When unstrained SiC (F-43m) is measured, the volume is 10.35 Å³/atom (diffraction). When zincblende silicon carbide (biaxially strained by +0.5% in the (110) plane) is calculated with PET-MAD-S 1.6 (machine-learned potential), the volume per atom is 10 Å^3/atom.
When Hf5Fe [C2/m] is calculated with SG4, the computed energy band gap is 0.0 eV.
When Rh<sub>2</sub>In [No. 62] is calculated with r²SCAN, the g(E<sub>F</sub>) is 0.93 per eV per atom.
We ran HSE06 on RbPoO<sub>2</sub>(OH) [No. 2] and found that its computed energy band gap is 4.4 eV.
When Sr<sub>4</sub>SiP<sub>4</sub> [No. 218] is calculated with r2SCAN+rVV10, the mean net atomic charge of Sr from Bader analysis is 1.44 e, the mean net atomic charge of Si from Bader analysis is 1.79 e and the mean net atomic charge of P from Bader analysis is -1.88 e.
When Mg2IrH5 [I4mm] is calculated with HSE06, the computed energy band gap is 1.2 eV.
Measurements on SnTe (Fm-3m) find a cohesive energy of 568 kJ/mol (heats of formation). Measurements on SnTe (cubic, Fm-3m) find a density of 6.445 g/cm³ (298 K). We ran r2SCAN+rVV10 on SnTe (tin telluride) [No. 62] and found that its theoretical density is 6.31 g/cm^3, its E<sub>compound</sub> − E<sub>competing</sub> phases is 14 meV per atom and its cohesive energy is 3.22 eV/atom.
When BaRh2Sb2 [P4/nmm] is calculated with r²SCAN, the Ba 5p PDOS per atom integrated over occupied states is 6.0, the centroid of the occupied Ba 5p PDOS (E<sub>F</sub> = 0) is -13.31 eV, the Rh 4d PDOS per atom integrated over occupied states is 8.6, the centroid of the occupied Rh 4d PDOS (E<sub>F</sub> = 0) is -2.34 eV, the Sb 5s PDOS per atom integrated over occupied states is 1.6 and the centroid of the occupied Sb 5s PDOS (E<sub>F</sub> = 0) is -9.83 eV.
We ran HSE06 on FeGaIrO<sub>6</sub> [No. 163] and found that its computed lowest direct bandgap is 1.24 eV.
When PdMnO<sub>2</sub> [No. 166] is calculated with HSE06, the largest single-site spin moment (m<sub>max</sub>) is 3.712 Bohr magnetons.
We ran r²SCAN on ZrTiV<sub>10</sub> [No. 12] and found that its theoretical density is 6.252 g/cm^3, its mean nearest-neighbour (NN) spacing is 2.516 angstrom, its unit cell dimension a is 8.862 angstrom, its lattice parameter b is 6.109 angstrom, its length of lattice vector c is 6.741 angstrom and its interaxial angle β in the conventional cell is 109.3 deg.
We ran r²SCAN on the (110) face of ZnGa<sub>2</sub>SiAs<sub>4</sub> [No. 121] (ZnSiAs<sub>2</sub> termination above Ga<sub>2</sub>As<sub>2</sub>, from the bulk band edges) and found that its surface ionisation energy is 5.3 eV.